r²SCAN+rVV10 gives CoGa11Se30 in P1 a mass per unit volume of 5.07 g/cm³, a decomposition energy (negative if stable) of 51 meV atom⁻¹ and a cohesive energy (E_coh) of 3.27 eV/atom.
DFT-r2SCAN gives Si on Al's site next to Zr on Al's site in α-Al2O3 in R-3c a pairing energy (positive means attraction) for (Si_Al–Zr_Al)^•• from Si_Al^• + Zr_Al^• of -0.34 eV, a pairing energy (positive means attraction) for (Si_Al–Zr_Al)^× from Si_Al^• + Zr_Al′ of 2.41 eV and a pairing energy (positive means attraction) for (Si_Al–Zr_Al)′′ from Si_Al′ + Zr_Al′ of 1.72 eV.
DFT-r2SCAN gives Ag2Cs3F9Hg in P-3m1 a principal component of the electric field gradient at the silver site of 3.45 ×10²¹ V/m² and an Ag quadrupolar asymmetry parameter ηQ of 0.02.
r²SCAN+rVV10 predicts that V_C^× in C2H6BaN8O4 in C2/c (C-rich) has a net magnetic moment change Δμ of 0.0 μB.
r²SCAN+SOC gives Ca2CdSi in Fm-3m a ΔHf of -0.4 eV/atom.
HSE06+BSE predicts that potassium aurate in C2/m has an Eb (lowest direct exciton) of 2.041 eV.
DFT-r2SCAN gives CuN4Ti8 in C2/m an average Bader volume of Cu of 21.4 Å3, an average Bader volume of Ti of 11.8 Å3 and an average Bader volume of N of 11.3 Å3.
DFT-r2SCAN predicts that Be2Mg2N2O in R-3m has a modulus of rigidity of 165 GPa and a tensile modulus of 383 GPa.
DFT-r2SCAN gives B4CaLaRu6 in Pmmm an abs(CQ) for La of 190 MHz and a max. NQR freq. (La) of 40.7 MHz.
SOGGA11 gives As4HfRh4Ti3 in P-43m a hole eff. mass (directional harmonic avg.) of 0.489 m0, a Hill shear modulus of 61.01 GPa, a Young's modulus E in the Hill approximation of 162.1 GPa, a max. Γ phonon freq. (computed cell) of 278.6 cm-1, a ΔH_mix relative to TiRhAs (F-43m) and HfRhAs (F-43m) of 6.651 meV atom⁻¹ and a Poisson's ratio (Voigt–Reuss–Hill average) of 0.329.
DFT-r2SCAN predicts that Ag2GaZn9 in P4/mmm has an average volume per atom of 15 Å³/atom.
r²SCAN+rVV10 gives Bi3Se6Sn in P2_1/m a density of states at the Fermi energy including spin-orbit interaction of 0.32 per eV per atom.
Measurements on Bi1.5In0.5Se3 (alloy, R-3m) find a band gap of 0.6 eV (film, optical). r²SCAN+SOC predicts that Bi3InSe6 in R3m has a r2SCAN-calculated gap including spin-orbit effects of 0.20 eV.
DFT-r2SCAN gives CaMg2O8P2 in P-3 (at 600 K) a wavenumber below which vibrational modes carry 90% of the heat current of 337 cm-1.
DFT-r2SCAN predicts that C4RuSc3 in Immm (remark: has imaginary modes; without LO-TO splitting) has an ω_max(Γ) of 1145 cm-1.
r²SCAN+rVV10 gives CSe2Te3Y6 in C2/m a modulus of rigidity of 46.8 GPa, a tensile modulus of 117 GPa, a Poisson's ratio (μ) of 0.25, a mass per unit volume of 6.01 g/cm³, a bulk modulus under hydrostatic loading of 76.7 GPa and a universal anisotropy factor AU of 0.71.
r²SCAN+rVV10 predicts that NbO5V in P4 has a modulus of rigidity of 53 GPa and a tensile modulus of 117 GPa.
DFT-PBEsol gives bismuth oxysulfide in Pnnm (+1% biaxial strain in the (100) plane) (remark: doubtful) a hole eff. mass (directional harmonic avg.) of 0.565 m0.
DFT-r2SCAN predicts that Cu6Zn in R-3 has a λ of 0.16, a relative contribution of the three lowest phonon branches to λ of 22 %, a SC transition temperature (Tc) of 0.00 K, an anisotropic Tc of 0.00 K, a phonon-enhanced Sommerfeld coefficient of 5.4 mJ/(K² mol of formula units) and a spin-summed density of states at the Fermi energy of 0.28 per eV per atom.
DFT-r2SCAN predicts that a configurationally random alloy of C1−xSnx (x = 0.033) in Fd-3m has a mixing enthalpy ΔH_mix of 398.6 meV atom⁻¹, a solid-solution interaction parameter W of 12.371 eV per shared site, a mass per unit volume of 4.16 g/cm³ and a deviation from Vegard's law, (V − V_Vegard)/V_Vegard of 1.5 %.
DFT-PBEsol predicts that Br5Ca4P in C2/m has a lowest q = 0 optical phonon frequency ν_opt (minus sign if imaginary) of 41.98 cm-1, a mean electronic dielectric constant ε∞ of 4.031 and a direction-averaged n(0) of 2.008.
DFT-r2SCAN predicts that α-AgCuO4P has a C44 of 43.9 GPa, a C55 of 32.7 GPa, a C66 of 26.8 GPa, a C15 of -32.1 GPa, a C25 of -13.6 GPa and a C35 of -33.1 GPa.
DFT (LDA) predicts that MgZnSe2 in P-4m2 (at 2 GPa) has an average volume per atom of 23 Å³/atom.
r²SCAN+SOC gives GaInLi2S4 in I-4 an energy separation between the VBM and the split-off band of 0.081 eV, a spin-splitting energy ΔE (VB) of 0.00 meV and a conduction band spin-splitting energy of 0.00 meV.
DFT-r2SCAN predicts that Au6Hf2Zr in C2/m has a density of states at the Fermi energy including spin-orbit interaction of 0.50 per eV per atom.
DFT-r2SCAN gives Hf4MoPd3 in P4/mmm a calculated E_gap with SO coupling of 0.00 eV.
PET-OMat-S (machine-learned potential) gives CdS2Zn in P-4m2 an average volume per atom of 23 Å³/atom.
DFT-HSE06 predicts that a configurationally random alloy of (LaxLu1−x)2O3 (x = 0.375) in Ia-3 has a calculated E_gap with SO coupling of 4.86 eV.
optB88-vdW gives CaPdAlSi2 in I-4m2 (+3.6% biaxial strain in the (100) plane, other dimensions held) a DOS within ~0.2 eV of EF of 0.232 states/eV per atom, an energy relative to the unstrained structure of 29.85 meV atom⁻¹ and a half-trace of the in-plane stress tensor (compression negative) of 6.889 GPa.
HISS predicts that Pd in Fm-3m (+1.5% biaxial strain in the (111) plane) has a DOS within ~0.2 eV of EF of 1.325 states/eV per atom and a mean Fermi velocity ⟨vF⟩ of 4.100 10⁵ m/s.
DFT-r2SCAN predicts that CuInMg2 in I4/mmm has a plasma energy of 7.66 eV, an RMS Fermi velocity of 11.7 ×10⁵ m/s, a ρλ of 10.4 ×10⁻¹⁶ Ω m², a ħω_p,min of 7.18 eV, a plasma frequency along the direction where it is highest of 7.89 eV and a product of bulk resistivity and mean free path (ρ0λ) along the optimal axis of 9.98 ×10⁻¹⁶ Ω m².
DFT-r2SCAN gives W3N deposited on amorphous hafnium oxide (remark: a learned potential made the glass; this method failed a lab check: effective work function on HfO₂) an effective work function (EWF) of 3.917 eV.